{"compound": "MgRh₂Ge", "space_group": "Fm-3m, #225", "method": "r2SCAN", "atomic volume [Å³ per atom]": 14}
{"compound": "SrCaAgBi", "space_group": "F-43m", "method": "PBEsol", "atomic volume [Å³ per atom]": 29}
{"compound": "Rh₄B₃", "space_group": "R-3m, #166", "method": "r2SCAN", "atomic volume [Å³ per atom]": 11}
{"compound": "Rb₂CuBr₂Cl₂", "space_group": "Cmce, #64", "method": "r2SCAN+rVV10", "atomic volume [Å³ per atom]": 29, "measured": "volume = 30.52 Å³/atom (diffraction)"}
{"compound": "Y₂MgAu₃Al₄", "space_group": "P-4m2, #115", "method": "r2SCAN", "atomic volume [Å³ per atom]": 20}
{"compound": "Ni₂CuIn₂", "space_group": "P-3m1, #164", "system": "-3% (0001) biaxial strain", "method": "r2SCAN", "atomic volume [Å³ per atom]": 15}
{"compound": "Hf₃ZrSb₂As₂", "space_group": "P3m1, #156", "method": "r2SCAN", "atomic volume [Å³ per atom]": 22}
{"compound": "indium monophosphide (InP)", "space_group": "P4₂/mnm, #136", "method": "PBEsol", "atomic volume [Å³ per atom]": 27, "measured": "InP (F-43m): volume = 25.41 Å³/atom (diffraction)"}
{"compound": "CsPdP₂O₇", "space_group": "C2, #5", "method": "r2SCAN", "atomic volume [Å³ per atom]": 18}
{"compound": "Ta₂GeSi₃", "space_group": "P4mm, #99", "method": "HSE06", "atomic volume [Å³ per atom]": 15}
{"compound": "InCmBr₆", "space_group": "C2, #5", "method": "r2SCAN+rVV10", "atomic volume [Å³ per atom]": 33}
{"compound": "LaNi₂B₂", "space_group": "C2/c, #15", "method": "r2SCAN", "atomic volume [Å³ per atom]": 13}
{"compound": "RbSrUBr₆", "space_group": "P-31c, #163", "method": "r2SCAN+U", "atomic volume [Å³ per atom]": 42}
{"compound": "BaLaNO", "space_group": "R3m, #160", "method": "PBEsol", "atomic volume [Å³ per atom]": 19}
{"compound": "NpCuPO", "space_group": "P4/nmm", "system": "+2.4% uniaxial strain along [001]", "method": "PET-OMat-S (machine-learned potential)", "atomic volume [Å³ per atom]": 15, "measured": "unstrained NpCuPO (P4/nmm): volume = 14.57 Å³/atom (100 K, diffraction)"}
{"compound": "Cu2NiTaO6", "space_group": "P1", "method": "r2SCAN+U", "atomic volume [Å³ per atom]": 10}
{"compound": "ZrAgGa2", "space_group": "P4/mmm", "system": "-1.5% biaxial strain in the (001) plane", "method": "PBEsol", "atomic volume [Å³ per atom]": 17}
{"compound": "AuPb", "space_group": "P6₃/mmc, #194", "method": "optB88-vdW", "atomic volume [Å³ per atom]": 27}
{"compound": "YAuBi2", "space_group": "I4/mmm", "method": "r2SCAN+rVV10", "atomic volume [Å³ per atom]": 26}
{"compound": "antimonselite (diantimony triselenide)", "method": "r2SCAN+rVV10", "atomic volume [Å³ per atom]": 28, "measured": "volume = 27.09 Å³/atom (diffraction)"}
{"compound": "Al2B3N5", "space_group": "I-4m2", "system": "at 2.5 GPa", "method": "rMS-RPBEl", "atomic volume [Å³ per atom]": 8}
{"compound": "HfRuCuSi₂", "space_group": "I-4m2, #119", "system": "+1.5% (001) biaxial strain", "method": "PBEsol", "atomic volume [Å³ per atom]": 15}
{"compound": "Co₃Ni₂Cu₂", "space_group": "R3m, #160", "system": "pressure: 6 GPa", "method": "EAM (force field)", "atomic volume [Å³ per atom]": 11}
{"compound": "Hf₂Ir₂BiSb", "space_group": "P-4m2, #115", "method": "HSE06", "atomic volume [Å³ per atom]": 21}